{"compound": "cubic antiperovskite Mg3SbN", "method": "r2SCAN", "D_calc [g/cm³]": 4.23, "ΔE vs. competing phases [meV/atom]": -37, "E_coh [eV per atom]": 3.25}
{"compound": "beta-TeO2", "space_group": "Pbca", "system": "at 2 GPa", "observed": "TeO2 (Pbca) at ambient pressure: optical gap = 3.7 eV (optical absorption)", "method": "vdW-DF2", "calculated energy band gap [eV]": 2.4}
{"compound": "tetragonal Ba2Nb5O9(001)/monoclinic As2Se3(010) interface", "method": "r²SCAN+rVV10", "remark": "this method failed a lab check: work of separation", "work per unit area to separate the interface into two free surfaces [J m⁻²]": 0.94}
{"compound": "trigonal zirconium titanium tin selenide (Zr2TiSn2Se10)", "space_group": "P3m1", "system": "uniaxial strain ∥ [1-100]: -1.6%", "method": "HSE06+D3", "calculated energy band gap [eV]": 0.7}
{"compound": "orthorhombic lanthanum rhodium boride (LaRh2B2)", "space_group": "Fddd", "method": "r2SCAN", "modulus of rigidity [GPa]": 50.1, "Young's modulus of elasticity [GPa]": 137, "transverse contraction ratio": 0.37, "D_calc [g/cm³]": 8.06, "bulk modulus (K) [GPa]": 171, "universal anisotropic index": 1.0}
{"compound": "monoclinic Lu2O2(O2)", "space_group": "C2/m", "system": "electron carriers", "method": "HSE06 + spin-orbit coupling", "absolute Seebeck coefficient S(T = 600 K) at doping level N = 1e+18 cm⁻³ [μV/K]": -797, "absolute Seebeck coefficient S(T = 600 K) at doping level N = 1e+19 cm⁻³ [μV/K]": -599, "absolute Seebeck coefficient S(T = 600 K) at doping level N = 1e+20 cm⁻³ [μV/K]": -401, "absolute Seebeck coefficient S(T = 600 K) at doping level N = 1e+21 cm⁻³ [μV/K]": -205}
{"compound": "orthorhombic indium monoselenide", "space_group": "Pnnm", "method": "rev-vdW-DF2", "volume [Å³ per atom]": 26}
{"compound": "rhombohedral cesium yttrium indium chloride (CsYIn2Cl6)", "space_group": "R3", "method": "r2SCAN", "hole effective mass m_h* harmonically averaged over directions [m_0]": 1.808, "c11 [GPa]": 18.84, "c12 [GPa]": 19.88, "c13 [GPa]": 8.62, "c33 [GPa]": 6.60, "c44 [GPa]": 3.87}
{"compound": "monoclinic Ni-Pd compound Ni7Pd5", "space_group": "C2/m", "method": "r2SCAN", "elastic constant C46 [GPa]": -1.5}
{"compound": "monoclinic Co-Pt compound Co2Pt", "space_group": "C2/m", "method": "r2SCAN", "ΔH_f [eV per atom]": -0.1}
{"compound": "orthorhombic cesium aluminum selenide (CsAlSe2)", "space_group": "Ama2", "method": "EV93", "calculated energy band gap [eV]": 3.2}
{"compound": "Rb2Tl2PoO6", "space_group": "C2/m", "method": "r²SCAN shifted to the HSE06 gap", "long-wavelength index of refraction": 2.11, "high-frequency dielectric constant": 4.46, "optical constant n at 589 nm": 2.24, "optical birefringence (λ → ∞)": 0.239, "refractive-index anisotropy at 589 nm": 0.312, "Abbe no.": 8.8}
{"compound": "tetragonal Mg-Hf-Zr-In compound MgHfZrIn", "space_group": "P4/nmm", "method": "r2SCAN", "abs. cross section per particle volume (small sphere in water, 400–700 nm) [μm²/μm³]": 16, "abs. cross section per particle volume (small sphere in water, 700–1350 nm) [μm²/μm³]": 4.1}
{"compound": "hexagonal Ti(0001)/β-BaCu4S3(021) interface", "method": "r²SCAN+rVV10", "shortest distance across the interface [Å]": 2.38, "interfacial dipole energy [eV]": 0.428}
{"compound": "orthorhombic Ta-Fe-Ru compound Ta3FeRu2", "space_group": "Cmmm", "method": "r2SCAN", "net spin moment [μ_B/atom]": 0.3}
{"compound": "orthorhombic strontium tellurate", "space_group": "Pbcn", "method": "r2SCAN", "Wulff-averaged surface energy [J m⁻²]": 0.70, "Wulff area ratio A_{hkl}/A_total for the dominant form [%]": 38, "flatness of the Wulff construction": 1.15, "crystal elongation from the Wulff construction": 1.01, "sphericity of the equilibrium crystal shape": 0.92, "formation energy E_f of 5 nm NPs [eV per atom]": -1.875}
{"compound": "GaAl3Sb4", "space_group": "Pmn21", "system": "(110) surface", "method": "r²SCAN+rVV10", "specific surface energy [J m⁻²]": 0.7}
{"compound": "tetragonal tantalum cobalt antimonide (Ta4Co5Sb5)", "space_group": "I-4", "method": "r2SCAN", "calculated energy band gap [eV]": 1.2}
{"compound": "tetragonal barium magnesium gold germanide (Ba2MgAu3Ge4)", "space_group": "P-4m2", "system": "bismuth dopant on a germanium site (site 1 of 3), 1 of 16 replaced", "method": "PET-MAD-S 1.6 (machine-learned potential)", "energy of substitution [eV]": 0.2}
{"compound": "Ca2MnN3", "space_group": "P-1", "system": "at 300 K", "method": "r2SCAN", "cubic anharmonic force as a percentage of the harmonic force at classical thermal displacements": 15, "percent 4-phonon contribution to τ⁻¹ of heat-carrying phonons": 9, "coherence contribution to lattice thermal conductivity in percent": 9}
{"compound": "Ca4AuN2", "space_group": "Cmcm", "method": "HSE06", "calculated band-gap energy (incl. SOC) [eV]": 0.00}
{"compound": "monoclinic Sr-Au-Al compound Sr3Au4Al7", "space_group": "C2/m", "method": "r2SCAN", "DOS at the Fermi level [per eV per atom]": 0.38}
{"compound": "rhombohedral calcium magnesium selenide (Ca4MgSe5)", "space_group": "R-3m", "method": "r²SCAN+rVV10", "energy above the convex hull [meV/atom]": 14, "E_coh [eV per atom]": 4.57, "D_calc [g/cm³]": 3.91}
{"compound": "Ba3FeN3", "space_group": "P63/m", "system": "Cl substituting for N, 1 in 12", "method": "TM", "remark": "doubtful: it includes the strain energy of another functional's geometry", "energy of substitution [eV]": -0.8}
{"compound": "CoSbAsO6", "space_group": "P-31c", "method": "r²SCAN+U", "Pugh's ratio B/G": 2.08, "longitudinal sound velocity v_L [km/s]": 6.50, "transverse acoustic velocity [km/s]": 3.52, "average sound speed v_avg [km/s]": 3.93, "Debye temperature [K]": 530, "κ_min [W/mK]": 1.5}
{"compound": "triclinic YPSe3S", "space_group": "P-1", "method": "r²SCAN+rVV10 and r²SCAN", "electron Fröhlich parameter α_e": 1.16, "electron polaron binding energy [meV]": 31, "polaron effective mass m*_p (electron) [m_0]": 0.94, "hole Fröhlich coupling constant": 1.52, "polaron binding energy E_p (holes) [meV]": 42, "effective mass of the hole polaron [m_0]": 1.6}
{"compound": "hexagonal BaZn(BO3)F", "space_group": "P-6", "method": "HSE06", "ΔH_f [eV per atom]": -2.7}
{"compound": "amorphous Si54Mg46 oxide", "method": "r²SCAN with HSE06's shift", "remark": "a learned potential made the glass", "calculated optical band gap E_g from the Tauc plot [eV]": 5.900, "index of refraction (n) for 633 nm light": 1.573}
{"compound": "rock-salt lead polonide(110) surface", "system": "top layer PbPo, then PbPo", "method": "r²SCAN+rVV10", "outward relaxation of surface Pb atoms relative to the slab center [Å]": -0.22, "outward relaxation of surface Po atoms relative to the slab center [Å]": 0.22}
{"compound": "rhombohedral zirconium oxide (Zr3O)", "space_group": "R-3c", "system": "T = 300 K", "method": "r2SCAN", "median heat-carrier MFP [nm]": 40, "median phonon group velocity (heat-carrying modes) [km/s]": 2.7, "median lifetime of heat-carrying phonons [ps]": 16}
{"compound": "layered LiCoO2", "space_group": "R-3m", "system": "on the r2SCAN+U structure", "method": "QSGW", "calculated E_g (direct) [eV]": 4.64}
{"compound": "bismuthinite (bismuth sulfide)", "method": "r²SCAN + spin-orbit coupling", "remark": "The undoped crystal's own electrons and holes change the coefficient by 10 μV/K or more up to 10¹⁸ per cm³ at 900 K, and the second set's often at heavier doping and lower temperature too. Those values hang on the gap, and on giving electrons and holes the same relaxation time. r2SCAN usually makes a gap too narrow", "undoped thermopower at 600 K with ∇T along a [μV/K]": -664, "undoped thermopower at 900 K with ∇T along a [μV/K]": -440, "intrinsic Seebeck coefficient along the b axis at 600 K [μV/K]": -361, "intrinsic Seebeck coefficient along the b axis at 900 K [μV/K]": -325, "undoped thermopower at 600 K with ∇T along c [μV/K]": -210, "undoped thermopower at 900 K with ∇T along c [μV/K]": -158}